[r2SCAN+rVV10] Lu₃HgSn₆ [Cmmm]: mean atomic volume = 24 A^3/atom
[r2SCAN] Hf₅Ge₃ [P6₃/mcm], at 16 GPa: mean atomic volume = 17 A^3/atom
[PET-MAD-S 1.6 (machine-learned potential)] K3Rb3H4F2 [C2]: mean atomic volume = 23 A^3/atom
[PET-OMat-S (machine-learned potential)] YScSe₂ [P4/mmm]: mean atomic volume = 23 A^3/atom
[r2SCAN] Na₃Sr(O₂)₄ [Fmmm]: mean atomic volume = 13 A^3/atom
[r2SCAN] KNa₂FeO₃ [Pnma]: mean atomic volume = 15 A^3/atom; vs observed: volume = 14.69 Å³/atom (diffraction)
[Stillinger-Weber (force field)] Hg4Se2STe [Amm2]: mean atomic volume = 29 A^3/atom
[vdW-DF2] Li₂MgCl₂Br₂ [Cmmm]: mean atomic volume = 23 A^3/atom
[r2SCAN] La2AgSn3 [Fmmm]: mean atomic volume = 29 A^3/atom
[rVV10] LiScNiGe [F4̄3m]: mean atomic volume = 14 A^3/atom
[r2SCAN+rVV10] Ca₂MgSbAs [Cmc2₁]: mean atomic volume = 28 A^3/atom
[r2SCAN] Sc₅GeSe₅ [C2/m]: mean atomic volume = 22 A^3/atom
[r2SCAN+rVV10] Nb2PtSe7 [C2/m]: mean atomic volume = 22 A^3/atom
[r2SCAN] ordered Cd₀.₅Hg₀.₂₅Zn₀.₂₅Se [P3m1]: mean atomic volume = 27 A^3/atom
[r2SCAN] RbNbTeO₆ [Imma]: mean atomic volume = 15 A^3/atom
[PBEsol+D3(BJ)] SiGe₂P₃ [P1̄]: mean atomic volume = 20 A^3/atom
[r2SCAN] YLuAu₂In₄ [Amm2]: mean atomic volume = 23 A^3/atom
[r2SCAN+rVV10] K₇Sr₂Te₃ [P3̄m1]: mean atomic volume = 57 A^3/atom
[LDA] IrAsTe [Pmn21], +2% biaxial strain in the (100) plane: mean atomic volume = 21 A^3/atom
[r2SCAN+U] Na₂CoGaO₄ [R3̄m]: mean atomic volume = 10 A^3/atom
[r2SCAN] Cr3Rh3S8 [P-1]: mean atomic volume = 16 A^3/atom
[r2SCAN] MgHg2S3 [Imm2]: mean atomic volume = 25 A^3/atom
[r2SCAN] yttrium hypocarbide [P6₃/mmc]: mean atomic volume = 23 A^3/atom; vs observed: Y2C (R-3m): volume = 22.71 Å³/atom (diffraction)
[HSE06] Nb₄GaC₂ [R3̄m]: mean atomic volume = 14 A^3/atom
[r2SCAN+D4] AgAu₅Si [P4/mmm]: mean atomic volume = 17 A^3/atom
[r2SCAN] niobium diboride [P6₃/mmc]: mean atomic volume = 10 A^3/atom
[r2SCAN] Na4ScNp3S8 [R-3m]: mean atomic volume = 23 A^3/atom
[PBEsol] ordered In₀.₂₅Al₀.₇₅As₀.₇₅Sb₀.₂₅ [P3m1]: mean atomic volume = 26 A^3/atom
[r2SCAN] MnCo₄Pd [P3m1] (remark: doubtful): mean atomic volume = 12 A^3/atom
[r2SCAN] LiHgNpO₅ [C2/c]: mean atomic volume = 15 A^3/atom
[r2SCAN+rVV10] Rb₂Ce₂Se₅ [Cmce]: mean atomic volume = 30 A^3/atom
[PBEsol] Zr₃Ta₄C₇ [R3m], biaxial ε∥ = -3%, (0001) plane: mean atomic volume = 11 A^3/atom